ZrNiCuZn (space group F-43m) by r2SCAN meta-GGA → bulk modulus 147 GPa
orthorhombic Pd3Pt2Zn3 (space group Immm) by r2SCAN meta-GGA → nearest neighbours (Pt–Zn) 2.58 Å, nearest neighbours (Pd–Zn) 2.62 Å
film of cubic Au(110) on cubic SrF2(110) by r2SCAN+rVV10 (remark: this method failed a lab check: work of separation) → work of separation 0.630 J/m²
triclinic Cu2ZnSnS3Se (space group P1), uniaxial strain ∥ [010]: +1% by DFT (PBEsol) → volume 20.2 Å³ per atom
4H-SiC covered by a-Sr0.6Ta0.4O1.6 by r2SCAN meta-GGA (remark: a learned potential made the glass) → insulator density 5.596 g/cm³, insulator's optical permittivity 3.178
tetragonal Li2RaGeTe4 (space group I-42m) by LAK → hole mass (harmonic mean over directions) 0.609 m_e
rhombohedral CsBrCl2 (cesium dichlorobromide) (space group R-3m) by DFT-LDA → hole mass (harmonic mean over directions) 1.546 m_e, shear modulus (Hill average) 10.28 GPa, Young's modulus (Hill average) 26.72 GPa, elastic constant C11 40.27 GPa, elastic constant C12 16.83 GPa
monoclinic MgSiS3 (space group P2_1/m) by r2SCAN+rVV10 → mean phonon frequency (Mg) 235 cm-1, mean phonon frequency (Si) 381 cm-1, mean phonon frequency (S) 250 cm-1
tetragonal Sr2Cu4As3P (space group P-4m2) by r2SCAN meta-GGA → nearest neighbours (Cu–As) 2.44 Å, nearest neighbours (Cu–P) 2.44 Å, nearest neighbours (Sr–As) 3.24 Å
monoclinic RhSbS4 (space group C2/m), at 300 kelvin by r2SCAN+rVV10 → cubic forces at classical thermal displacements percent of harmonic 14, four phonon percent of heat carrying phonons scattering 4, tunnelling percent of conductivity 0.00
tetragonal ScTiInAl (space group I4/mmm), at the lattice parameters of ZrScInAl by DFT (PBEsol) (remark: without LO-TO splitting) → highest zone-center phonon frequency 281 cm⁻¹
SrB2O4 (space group Pbcn) by r2SCAN0 → volume 12.2 Å³ per atom [expt.: volume 12.26 Å³/atom (293 K, diffraction)]
tetragonal Pb3HgTe4 (space group P4/mmm) by r2SCAN meta-GGA → density of states within about 0.2 eV of the Fermi level 0.362 states/eV per atom
orthorhombic MgAgAl (space group Pnma) by r2SCAN meta-GGA → resistivity times mean free path along worst axis 16.5 ×10⁻¹⁶ Ω m²
tetragonal ordered Mg0.5Zn0.5Al (space group I4/mmm) by r2SCAN meta-GGA → states at the Fermi level per eV per atom of its element (Zn 3d) 0.014, states at the Fermi level per eV per atom of its element (Al 3p) 0.37
D019 Sc3In by DFT-LDA → longitudinal speed of sound 5.11 km/s, transverse speed of sound 2.90 km/s, Debye temperature 345 K [expt.: Debye temperature 343 K (from elastic constants, sound velocity)]
trigonal In5GaAs6 (space group P31m) by PET-MAD-S 1.6 (machine-learned potential) → shear modulus (Hill average) 27.97 GPa, Young's modulus (Hill average) 72.07 GPa, elastic constant C11 96.33 GPa, elastic constant C12 41.59 GPa, elastic constant C13 29.63 GPa, elastic constant C33 116.4 GPa
Rb3IrF6 (space group C2/m) by r2SCAN shifted to the HSE06 gap → refractive index at long wavelengths 1.51, electronic permittivity 2.27, refractive index at 589 nm 1.52, birefringence at long wavelengths 0.007, birefringence at 589 nm 0.007, Abbe number 76
tetragonal LiBa2Pd4Bi3 (space group P-4m2) by r2SCAN+rVV10 → wavelength (dip in reflectance) 400 nm, reflectance (dip in reflectance) 33 %
monoclinic In2HfI6 (space group P2_1/c), Te on the I site by the study of a defect (r2SCAN+rVV10, against HSE06's band edges, with one trapped carrier's self-interaction removed) → defect's formation energy in mid-gap, under the growth that favours it 0.63 eV
tetragonal Ca3Ga2O6 (space group I4/mmm) by r2SCAN meta-GGA → highest polar longitudinal frequency 768 cm-1
rhombohedral La3YO6 (space group R-3), O vacancy defect, 18f (0.03, 0.21, 0.41), growth conditions giving the lowest defect formation energy by r2SCAN with HSE06 band edges (remark: further charges may be stable) → formation energy with Fermi level at valence band top (charge +2) -6.56 eV, formation energy with Fermi level at valence band top (charge +1) -3.62 eV, formation energy with Fermi level at valence band top (charge 0) 0.55 eV
orthorhombic Hf4Zn3Ga (space group Pmmm) by r2SCAN meta-GGA → states at Fermi level with spin-orbit coupling 0.51 per eV per atom
trigonal Cs3SrMg2Cl9 (space group P-3m1) by r2SCAN+rVV10 → energy above hull 13 meV/atom, cohesive energy 3.77 eV/atom, density 3.33 g/cm³